Computed values

cubic Na2S, under biaxial strain of +2% in the (001) plane, other dimensions fixed | DFT (LDA) | calculated smallest direct gap 2.161 eV
zincblende BAs, P = 10 GPa | HSE06@PBE | calculated smallest direct gap 4.183 eV [experiment: BAs (zinc blende, F-43m) at ambient pressure: smallest direct gap 4.12 eV (300 K, spectroscopic ellipsometry)]
Ba2GeO4 (I4/mmm) | AM05 | calculated smallest direct gap 2.977 eV
K2HCl (R-3m), (11-20) surface, 4.3 Å film | vdW-DF2 | calculated smallest direct gap 3.486 eV
trigonal SnSSe (P3m1), (0001) in-plane biaxial strain of +0.8% | r2SCANh | calculated smallest direct gap 1.556 eV
antifluorite K2Se | WC | calculated smallest direct gap 2.284 eV
Y2HfZrO7 (Cm), on the lattice of Y2HfTiO7 | DFT-r2SCAN | calculated smallest direct gap 4.180 eV
ZrSi2O6 (C2) | DFT-PBE | calculated smallest direct gap 5.478 eV
PbSb2O6-type SrSb2O6 (P-31m) | DFT-PBE | calculated smallest direct gap 3.057 eV
cristobalite-type BPO4, P = 1.5 GPa | PW91 | calculated smallest direct gap 7.840 eV
trigonal SbCuS2 (P3m1) | GW (G₀W₀@PBEsol) | calculated smallest direct gap 0.380 eV [experiment: SbCuS2 (Pnma): smallest direct gap 1.6 eV (300 K, optical absorption)]
trigonal ordered In0.5Al0.5N (P3m1), (0001) in-plane biaxial strain of -1.6% | AM05 | calculated smallest direct gap 0.948 eV [experiment: In0.5Al0.5N (alloy, wurtzite, P63mc): optical gap 2.56 eV (film, sputtered on sapphire, degenerate n-type 10^20-10^21 cm-3, Burstein-Moss shifted)]